Simulation summary

Compound  Space group  System  experiment  Theory  Remark  Result
cubic Li4Be3(PO4)3Cl  P-43n  -  -  r2SCAN meta-GGA  -  shear modulus G 47.3 GPa; modulus of elasticity in tension 117 GPa; Poisson's ratio ν 0.23; crystallographic density Dx 2.42 g/cm³; K 73.1 GPa; universal elastic anisotropy (AU) 0.17
monoclinic In2B  P2_1/m  -  -  DFT (PBEsol)  -  crystallographic density Dx 6.70 g/cm³; total density of states (TDOS) at EF 0.33 per eV per atom
wurtzite gallium(III) nitride  P6_3mc  Cd–vacancy defect pair (Cd_Ga–Va_Ga)  -  HSE06 hybrid DFT  Cd_Ga–v_Ga(+2) can rearrange into a lower defect; the host may rearrange around Cd_Ga–v_Ga(+2); Cd_Ga–v_Ga can rearrange into a lower defect  M_tot (q = +2) 2 Bohr magnetons
YMo2Si2C  P4/mmm  -  -  r2SCAN meta-GGA  -  ħω_p 3.94 eV; rms band velocity at the Fermi level 4.44 ×10⁵ m/s; ρ·λ 14.8 ×10⁻¹⁶ Ω m²; lowest plasma frequency ωp 3.76 eV; maximum plasma frequency 4.03 eV; ρ × λ (best axis) 14.5 ×10⁻¹⁶ Ω m²
monoclinic AsP  C2/m  -  P0.5As0.5 (alloy, Cmce): band gap 0.26 eV (absorption edge from polarised infrared reflection)  HSE06 hybrid DFT  -  calculated energy gap 0.0 eV
triclinic Y4CoCr3O12  P-1  -  -  HSE06 hybrid DFT  -  calculated energy gap 3.2 eV
orthorhombic KNa2NpO5  Immm  -  -  r²SCAN + SOC  -  spin-orbit-induced spin splitting in the valence band 0.00 meV; coefficient α of the SOC-induced valence-band spin splitting 0.00 eV Å; spin splitting ΔCB 0.00 meV; spin-splitting coefficient α for conduction electrons 0.00 eV Å
tetragonal ordered CdTe0.25Se0.5S0.25  I-42m  Cl dopant on a S site (Cl_S)  -  a hydrogen-like model (on r²SCAN+rVV10's band mass)  a hydrogen-like estimate  depth of the defect donor level from the conduction band edge (HSE06 hybrid functional) 0.02 eV; HSE06 trap depth of the deepest defect level, relative to the nearest band edge 0.02 eV
half-Heusler YPdSb  -  -  -  r²SCANh  -  calculated minimum direct band gap 1.488 eV
tetragonal NiGa2O4 (nickel gallate)  P4_122  -  -  r²SCAN+U  -  per-axis rms displacement of Ni atoms from equilibrium at 0 K 0.037 Å; per-axis rms displacement of Ga atoms from equilibrium at 0 K 0.035 Å; per-axis rms displacement of O atoms from equilibrium at 0 K 0.050 Å
orthorhombic Sr2Au3Si  Pmm2  -  -  r2SCAN meta-GGA  -  density of states at the Fermi level with spin-orbit coupling 0.39 per eV per atom
HfO2  Pca21  Mg on Hf's site next to Y on Hf's site  -  PBE0  the host may rearrange around Mg_Hf(+1)  complex binding energy for Mg_Hf^{+} + Y_Hf^{-} ⇌ (Mg_Hf-Y_Hf)^{0} (positive means attraction) 0.90 eV
ZnNbCu4  F-43m  -  -  HSE06 hybrid DFT  -  lowest q = 0 optical phonon frequency ν_opt (minus sign if imaginary) 71.20 cm^-1
triclinic C24H30Cl4N4O2  P-1  -  -  r²SCAN+rVV10  -  electron effective mass 38.00 m_0
tetragonal MgRhSn  P4/nmm  -  -  r2SCAN meta-GGA  -  B0 84 GPa
rhombohedral Cd4Zn3S6Se  R3m  under an applied pressure of 4 GPa  -  vdW-DF2  -  volume per atom 24 Å^3/atom